Simulation summary

According to HSE06, Fe5WSi4 [P4/mmm] has a calculated band gap of 0.00 eV. According to HSE06, Pt2In2Sn [P-3m1] has a calculated band gap of 0.00 eV. According to HSE06, Tl2PaI4Br2 [C2/m] has a calculated band gap of 2.91 eV. According to HSE06, Cr4Mn2Ga3N3 [C2/c] has a calculated band gap of 0.00 eV. According to HSE06, NbWTi4Si2C8 [Pm] has a calculated band gap of 0.00 eV. At the r²SCAN+rVV10 level, LiCu5I6 [P3m1] shows a calculated band gap of 2.21 eV. At the HSE06 level, Mg2ZnAsN [P4/mmm] shows a calculated band gap of 0.68 eV. At the GFN1-xTB (tight binding) level, B4P2AsSb [P-4m2] (-4.5% uniaxial strain along [001]) shows a calculated band gap of 0.78 eV. According to M06-SX, BaIrPtO6 [P312] (biaxially strained by +1% in the (0001) plane) has a calculated band gap of 1.47 eV. According to PBEsol, Ti3CoS6 [R-3] has a calculated band gap of 0.00 eV. As measured, Co0.3333TiS2 (alloy) has a band gap of 0 eV (a metal, no gap). At the HSE06 level, BaAg2GeSe2S2 [Fmm2] shows a calculated band gap of 1.24 eV. According to HSE06, palladium ditelluride [C2/m] has a calculated band gap of 0.00 eV. In the lab, PdTe2 (P-3m1) shows a band gap of 0 eV (a metal, no gap). According to r2SCAN, Pt2AuTe3 [P-3m1] has a calculated band gap of 0.00 eV. According to r2SCAN, ZrTa4 [I4/m] has a calculated band gap of 0.00 eV. At the DD-RSH-CAM with spin-orbit coupling level, chalcopyrite CdSiAs2 [I-42d] (on the r2SCAN structure) shows a calculated band gap of 1.46 eV. Measurements on it find a band gap of 1.6 eV (chalcopyrite, 298 K). According to r2SCAN, Ta4ReN3 [Amm2] has a calculated band gap of 0.00 eV.